Calculated properties

LAK run on CdSnS in P3m1, +2.4% biaxial strain in the (0001) plane finished: density of states within about 0.2 eV of the Fermi level = 0.298 states/eV per atom, mean Fermi velocity = 6.421 10⁵ m/s
DFT-HSE06 run on Fr2WOCl5 in #107, P = 8 GPa finished: density of states within about 0.2 eV of the Fermi level = 0.314 states/eV per atom
TM run on InAlNSb in #160 finished: density of states within about 0.2 eV of the Fermi level = 0.409 states/eV per atom
DFT-r2SCAN run on MoAl3 in #194 finished: density of states within about 0.2 eV of the Fermi level = 0.675 states/eV per atom
optB88-vdW run on SrRh4P3 in #123 finished: density of states within about 0.2 eV of the Fermi level = 0.354 states/eV per atom
r²SCAN+SOC run on TaNbW2 in #10 finished: density of states within about 0.2 eV of the Fermi level = 0.740 states/eV per atom, mean Fermi velocity = 5.264 10⁵ m/s
DFT-PBEsol run on La2CuN3 in #71 finished: density of states within about 0.2 eV of the Fermi level = 0.661 states/eV per atom, shear modulus (Hill average) = 72.55 GPa, Young's modulus (Hill average) = 186.5 GPa, largest spin moment on one atom = 0.097 μB, Poisson's ratio (Hill average) = 0.285, longitudinal speed of sound in a polycrystal = 5.766 km/s
DFT-r2SCAN run on VWCo2Sb2 in #115 finished: density of states within about 0.2 eV of the Fermi level = 0.649 states/eV per atom, spin polarisation near the Fermi level = 92.83 %, largest spin moment on one atom = 2.357 μB
r²SCAN+rVV10 run on RuCoAl in Cmcm, -0.8% biaxial strain in the (001) plane finished: density of states within about 0.2 eV of the Fermi level = 0.651 states/eV per atom, spin polarisation near the Fermi level = -44.18 %, largest spin moment on one atom = 2.071 μB, energy relative to the unstrained cell = 2.130 meV/atom, mean in-plane stress, positive in tension = -3.184 GPa
DFT (LDA) run on Ru3ZnSi2 in #123, P = 12 GPa finished: density of states within about 0.2 eV of the Fermi level = 0.604 states/eV per atom
DFT-r2SCAN run on PbZnSe2 in #123 finished: density of states within about 0.2 eV of the Fermi level = 0.188 states/eV per atom, mean Fermi velocity = 7.370 10⁵ m/s
LAK run on VSn in R-3m finished: density of states within about 0.2 eV of the Fermi level = 0.928 states/eV per atom, mean Fermi velocity = 3.774 10⁵ m/s, energy relative to the P6/mmm structure = 450.6 meV/atom
BLYP run on La4As2TeS in Imma, (110) surface, 15.3 Å film finished: density of states within about 0.2 eV of the Fermi level = 0.493 states/eV per atom
r²SCAN+rVV10 run on WAs in I41md, (110) surface, 4.7 Å film finished: density of states within about 0.2 eV of the Fermi level = 0.405 states/eV per atom
DFT (LDA) run on epsilon-Ti2N in #136, -3% biaxial strain parallel to (110) finished: density of states within about 0.2 eV of the Fermi level = 0.464 states/eV per atom, energy relative to the unstrained cell = 39.40 meV/atom, mean in-plane stress, positive in tension = -18.61 GPa
DFT-r2SCAN run on NpAl3 in #221 (remark: not the ground state) finished: density of states within about 0.2 eV of the Fermi level = 1.010 states/eV per atom, mean Fermi velocity = 2.556 10⁵ m/s, spin polarisation near the Fermi level = 59.61 %, largest spin moment on one atom = 3.411 μB; vs experiment: ordered moment 1.3 μB (for Np, roughly, at a low temperature, by neutron diffraction and Mössbauer spectroscopy, on a polycrystal)